[r²SCAN+rVV10] K3Ag3Ta2S8 (C2/c): electron effective mass me* along the b direction = 3.1 m0, conduction-band effective mass along c = 3.6 m0, electron effective mass perpendicular to the bc plane = 5.7 m0
[GGA-PBEsol] GeHfO4 (P21/c): average electron effective mass = 0.42 m0
[optB88-vdW] AgCdPO4 (I-4): average electron effective mass = 0.38 m0
[HSE06] NaTlUCl6 (P-31c): theoretical bandgap energy = 3.22 eV
[r²SCAN+rVV10] Rb2Cu2USe4 (C2/m): effective hole mass parallel to b = 0.57 m0
[RPBE] Ba4Ga4SnSe12 (P-42_1c): ΔEf = -1.15 eV per atom
[r²SCAN] ScNbC (Pmmn): compression modulus = 125 GPa
[r²SCAN] SrAl2S4 (I422): density of states effective mass for electrons = 1.6 m0, CB effective density of states at room temperature = 4.9e+19 cm⁻³, CB1–CB2 separation = 0.24 eV, hole effective mass = 1.4 m0, hole density-of-states effective mass = 1.7 m0, valence band effective density of states Nv at room temperature = 5.5e+19 cm⁻³
[r²SCAN+rVV10] Cs2MgCl4 (Pnma): mean atomic volume = 33.3 Å3/atom; vs observed: volume 34.72 Å³/atom (diffraction)
[r²SCAN+U+rVV10] CoSeO3·H2O (P2_1/c): modulus of elasticity in shear = 21.4 GPa, E-modulus = 53.1 GPa, lateral contraction ratio ν = 0.24, volumetric mass density = 3.92 g/cc, bulk modulus under hydrostatic loading = 27.1 GPa, universal anisotropy = 1.8
[r²SCAN] Sb3Te2 (R-3m): mean atomic volume = 32.1 Å3/atom
[r²SCAN+U] Rb2CuClF3 (Aea2): ΔEf = -2.31 eV per atom
[r²SCAN] CaPt2SnSi (P4/nmm): occupation n_5d per Pt atom = 9.1, centroid of the occupied Pt 5d PDOS (EF = 0) = -3.97 eV, occupation n_5s per Sn atom = 1.4, centroid of the occupied Sn 5s PDOS (EF = 0) = -8.01 eV, occupation n_5p per Sn atom = 2.9, centroid of the occupied Sn 5p PDOS (EF = 0) = -3.84 eV
[r²SCAN] Pd7Au2 (P-31m): compression modulus = 177 GPa
[r²SCAN] PdInSb (F-43m): average QTAIM charge of Pd = -0.68 e, average QTAIM charge of In = 0.65 e, average QTAIM charge of Sb = 0.03 e
[r²SCAN] palmierite-type Ba3V2O8(10-11) surface, outermost layer a half layer of Ba, subsurface Ba and O: surface energy γ = 0.66 J/m^2
[r²SCAN+rVV10] a-Al0.64Si0.29La0.07O1.156N0.326 (remark: a learned potential made the glass): gravimetric density = 3.312 g/cc, E-modulus = 147.432 GPa, avg. CN of cations = 4.461, avg. bond length = 1.871 Å, formation energy relative to the pure elements = -2.720 eV per atom
[HSE06+BSE] NiCdF6 (R-3), +1% uniaxial strain along [0001]: lowest optically allowed excitonic transition energy = 2.977 eV
[r²SCANh] ScInS3 (Fddd): theoretical minimum direct energy gap = 2.63 eV, theoretical Eg (with SOC) = 2.42 eV, volumetric mass density = 3.81 g/cc, E_compound − E_competing phases = 64 meV/atom
[r²SCAN] VPt6Sn (P4/mmm): average QTAIM charge of V = 1.45 e, average QTAIM charge of Pt = -0.44 e, average QTAIM charge of Sn = 1.19 e
[r²SCAN] Fe2Ni9Sn (P4/mmm): Fe–Ni nearest-neighbor distance = 2.46 Å, nearest-neighbour Ni–Ni distance = 2.46 Å, Ni–Sn nearest-neighbor distance = 2.54 Å
[r²SCAN with HSE06 band edges] kesterite Cu2ZnSnSe4 (I-4), antisite Zn on the Sn sublattice (remark: further charges may be stable): number of unpaired electrons in the -1 charge state = 1, number of unpaired electrons in the -2 charge state = 0.00
[PET-OMat-S (machine-learned potential)] Nb3TiRh2 (P4mm), fixed Hf3TiRh2 cell: lowest zone-centre optic mode frequency (negative when imaginary) = 45.36 cm-1
[r²SCAN+U] Ca4CoO6 (R-3c): energy above the hull (EAH) = 20 meV/atom, volumetric mass density = 3.95 g/cc